Computed values

When gamma-In2S3 (space group P-3m1) is calculated with the RPA on formation and cohesion (on PBEsol's orbitals), the RPA atomization energy per atom is 3.22 eV/atom. In the lab, In2S3 (I41/amd) shows a cohesive energy of 3.45 eV per atom (heats of formation).
When hexagonal strontium hydride fluoride (SrHF) (space group P6̄2m, #189) is calculated with optB86b-vdW, the heat of formation is -2.3 eV/atom.
When orthorhombic Li₂PdSe₂ (space group Immm, #71) is calculated with r²SCAN, the ρ_calc is 4.83 g/cm3, the decomposition energy ΔE_d (compound minus competing phases) is 135 meV/atom and the cohesive energy per atom is 3.34 eV/atom.
When orthorhombic titanium digermanide (TiGe₂) (space group Cmcm, #63) is calculated with r²SCAN, the ρ_calc is 6.65 g/cm3, the decomposition energy ΔE_d (compound minus competing phases) is 39 meV/atom, the cohesive energy per atom is 4.55 eV/atom and the D(E_F) is 0.26 per eV per atom. Experiment gives TiGe2 (TiSi2 type, Fddd) a density of 6.69 g/cm³ (X-ray).
When tetragonal TiWGe₂ (space group P4mm, #99) is calculated with GGA-PBE, the electronic DOS in a window of about ±0.2 eV centered on the Fermi energy is 0.530 states/eV per atom and the mean Fermi speed is 4.713 10⁵ m/s.
We ran LDA on an ultrathin sheet of rhombohedral GeSb₂Se₂Te₂ (space group R3m, #160) (2 layers) and found that its cleavage energy E_cl is 0.4 J m⁻².
We ran a calculation of effective masses (r²SCAN on HSE06's structure, without spin-orbit coupling) on tetragonal gallium phosphate (GaPO₄) (space group I4̄, #82) and found that its m_h* along the lightest direction is 10.99 m₀, its highest hole effective mass in any crystal direction is 22.11 m₀, its energy separation between the highest and second-highest valence bands at the VBM k-point is 0.33 eV, its minimum energy separation to the next conduction band for states near the CBM is 3.79 eV and its closest approach in energy of the top valence band to the next lower band around the VBM is 0.00 eV.
We ran GGA-PBEsol on the (100) facet of orthorhombic Ti₂Mo₂CN₃ (space group Imm2, #44) (4.3 Å film) and found that its E_surf is 3.0 J m⁻².
When hexagonal vanadium nitride (VN) (space group P6̄m2, #187) (on the lattice of TaN) is calculated with PET-OMAD-S (machine-learned potential), the single-crystal elastic constant C44 is 87.99 GPa, the Poisson's ratio (Hill) is 0.114, the isotropic aggregate V_P is 7.358 km/s, the aggregate shear-wave velocity V_S is 4.855 km/s and the Debye temperature from elastic wave velocities is 719.5 K. Experiment gives VN (Fm-3m) a Poisson's ratio of 0.256 (film, VRH average of measured elastic constants). Experiment gives unstrained VN (NaCl type, Fm-3m) a Debye temperature of 527 K (298 K, diffraction, X-ray Debye-Waller factors).
When monoclinic AcCuS₂ (space group P2₁/c, #14) is calculated with HSE, the theoretical min. direct gap is 2.81 eV.
We ran GGA-PBEsol on cubic Li₂SrAl (space group Fm3̄m, #225) and found that its logarithmic average phonon frequency ω_log is 11.7 meV, its clean-limit London penetration depth is 78 nm, its coherence length ξ of the defect-free superconductor is 77 nm, its superconducting gap variation over the Fermi surface is 36 % and its electron–phonon coupling constant times mean square phonon energy is 283 meV².
When monoclinic PbGeS₃ (space group Cc, #9) is calculated with at 0 K, r²SCAN+rVV10, the maximum clamped Pockels coefficient r^S is 10.66 pm/V, the constant-strain EO figure of merit n³r in the most favorable direction is 178.8 pm/V and the max. n³r^S/ε (ε parallel to the field) is 12.03 pm/V.
When KI (space group Pm-3m) is calculated with GGA-PBEsol, the atomic volume is 38 Å^3/atom. When KI (Fm-3m) is measured, the volume is 44.09 Å³/atom (diffraction).
When orthorhombic BaYCuTe₃ (space group Cmcm, #63) is calculated with HSE, the theoretical min. direct gap is 1.52 eV.
When orthorhombic Cs₂Pd₂WS₄ (space group C222, #21) is calculated with r²SCAN+rVV10, the ρ_calc is 5.81 g/cm3 and the cohesive energy per atom is 4.39 eV/atom.
When hexagonal Ga₂SeS (space group P6̄m2, #187) is calculated with PBE+D3(BJ), the length of lattice vector a is 3.694 angstrom and the cell length c is 15.73 angstrom.
We ran r²SCAN+rVV10 on monoclinic BeHF (space group C2, #5) and found that its theoretical bandgap is 6.4 eV.
We ran r²SCAN on Cs3MoN3 (space group C2/m) and found that its ρ_calc is 4.97 g/cm3, its decomposition energy ΔE_d (compound minus competing phases) is 19 meV/atom and its cohesive energy per atom is 3.60 eV/atom.
We ran GGA-PBE on Ta3NbO10 (space group Amm2) (+1.6% biaxial strain in the (001) plane, other dimensions held) and found that its theoretical bandgap is 2.4 eV.
We ran r²SCAN+U on monoclinic AgNiF₄ (space group P2/m, #10) and found that its maximum on-site magnetic moment is 1.69 μ_B, its spontaneous magnetization is 0.15 T, its absolute spin polarisation at the Fermi level is 100 % and its energy advantage of parallel spin alignment over the best alternative arrangement is 0.0 meV per magnetic atom.
When B19 TiPt is calculated with LDA, the 1/α at 30.4 nm (TDDFT) is 6.2 nm, the 1/α at 58.4 nm (TDDFT) is 6.4 nm, the TDDFT reflectance at 30.4 nm is 4.43 % and the TDDFT reflectance at 58.4 nm is 17.1 %.
When hexagonal CsZnSb (space group P6₃/mmc, #194) is calculated with r²SCAN+rVV10, the shear modulus is 19 GPa and the modulus of elasticity is 48 GPa.
When cubic Ca₄Se₃O (space group Pm3̄m, #221) is calculated with LDA (remark: doubtful: the cell and its end members may not have kept one structure), the enthalpy of mixing ΔH_mix from the Fm3̄m end members CaO and CaSe is 275.6 meV/atom.
When rutile-type ruthenium dioxide (+1.5% uniaxial strain along [110]) is calculated with GFN1-xTB (tight binding), the atomic volume is 11 Å^3/atom. Experimentally, unstrained RuO2 (P42/mnm) has a volume of 10.45 Å³/atom (diffraction).